DFT results

| compound | symmetry | system | functional | remark | result | lab value |
|---|---|---|---|---|---|---|
| Sr2SeS | P4/nmm | - | r2SCAN+rVV10 | - | K/μ 1.51; speed of longitudinal sound waves 4.79 km/s; S-wave velocity VS 2.84 km/s; average sound speed v_avg 3.14 km/s; T_Debye 305 K; minimum lattice thermal conductivity 0.62 W/m·K | - |
| rock-salt YbAs | - | - | AM05 | - | atomic volume 23.2 Å³ per atom | volume = 23.12 Å³/atom (diffraction) |
| SrCrF6 | C2/m | - | r2SCAN+U | - | energy above the convex hull 0.0 meV/atom; ρ 4.21 g cm⁻³ | - |
| Al2Ag5Ca2 | No. 123 | - | optPBE-vdW | - | atomic volume 21.4 Å³ per atom | - |
| Sn5SrBa4O15 | No. 123 | - | r²SCAN | - | shortest Sn–O distance 2.02 Å; shortest Sr–O distance 2.86 Å; shortest Ba–O distance 2.91 Å | - |
| ZrSc2B6 | No. 191 | - | r²SCAN | - | energy width ΔE of the hyperbolic window 0.00 eV; mean interband ε″ (800–2500 nm) 9.2 | - |
| Fr2H2Se | No. 15 | - | r2SCAN+rVV10 shifted to the HSE06 gap | - | direct absorption edge (α = 1 μm⁻¹) 3.56 eV; calculated absorption edge offset above Eg 0.36 eV; direct absorption edge (α = 10 μm⁻¹) 3.85 eV; direct-transition absorption coefficient α(589 nm) 0.00 per μm; ideal PCE at 0.5 μm absorber thickness (direct transitions only) 0.9 % | - |
| NiCaSi2 | No. 63 | - | r²SCAN | - | bulk modulus B0 102 GPa | - |
| Ni6PdPt2Fe3 | No. 25 | - | vdW-DF-cx | - | DOS near EF (about ±0.4 eV) 0.920 states/eV per atom; spin polarization around the Fermi energy -57.29 %; highest spin moment of any atom 3.067 μ_B | - |
| Bi2PbK2 | No. 72 | - | HISS | doubtful | calculated band gap 0.38 eV | - |
| Ge3Si13 | No. 1 | O interstitial defect | r²SCAN | with the framework broken | E_bind (single O interstitial) 2.91 eV | - |
| Os2RuZr3B3 | No. 51 | - | r²SCAN | - | bulk modulus B0 248 GPa | - |
| Ge7Se12Cl4 | No. 81 | - | HSE | - | calculated band gap 2.73 eV | - |
| Be2ZnS3 | No. 43 | Li substitutional on Be, 8a site at (0, 0, 0.5) | r2SCAN with HSE06 band edges | further charges may be stable | (0/-) thermodynamic transition level above the valence band edge 0.46 eV; (0/-) thermodynamic transition level below the conduction band edge 3.64 eV | - |
| MnSi4P4 (010) | No. 1 | Si-terminated, with P beneath and, on the other side, P-terminated, with Si beneath | r²SCAN | - | γ_avg 1.37 J m⁻²; mean tensile surface stress τ (in-plane average) 2.7 N/m | - |
| sinoite (Si2ON2) | - | - | DD-RSH-CAM | - | calculated band gap 8.31 eV | - |
| AlInAg2Sc4 | No. 166 | - | BEEF-vdW | - | ΔEf -0.33 eV/atom | - |
| YbRu2O6 | P-31m | - | r²SCAN | - | Yb spin moment magnitude (with SOC) 0.70 μ_B; Ru spin moment magnitude (with SOC) 1.33 μ_B | - |
| ZnCaSi2N4 | No. 82 | - | GGA-PBEsol | - | lowest Γ-point phonon frequency excluding acoustic modes (imaginary reported as negative) 172.2 cm-1; mean clamped-ion dielectric constant 5.385; n_avg (long-wavelength limit, mean over directions) 2.321; optical anisotropy Δn (ne − no) -0.049 | - |
| α-PbO2 (010) | No. 60 | thickness t = 14.8 Å | LDA | doubtful: the gap is so narrow that the bands may be crossed or inverted | calculated band gap 0.13 eV | bulk PbO2 (β, P42/mnm): optical gap = 1.7 eV |
| Zn3HgCdS3Te2 | No. 8 | - | r²SCAN | - | lowest Γ-point phonon frequency excluding acoustic modes (imaginary reported as negative) 24.14 cm-1 | - |
| spinel ZnY2Se4 | - | H interstitial defect | r2SCAN+rVV10 with HSE06 band edges | - | (+/-) thermodynamic transition level above the valence band edge 0.93 eV; (+/-) thermodynamic transition level below the conduction band edge 0.12 eV | - |
| VLiCl3 | No. 12 | - | r2SCAN+U | - | average Bader charge of Li 0.90 e; average Bader charge of V 1.46 e; average Bader charge of Cl -0.79 e | - |
| Pt2CaBa3O9 | No. 15 | - | r²SCAN | - | saturation magnetization 0.10 T; DOS spin polarization at EF -96 % | - |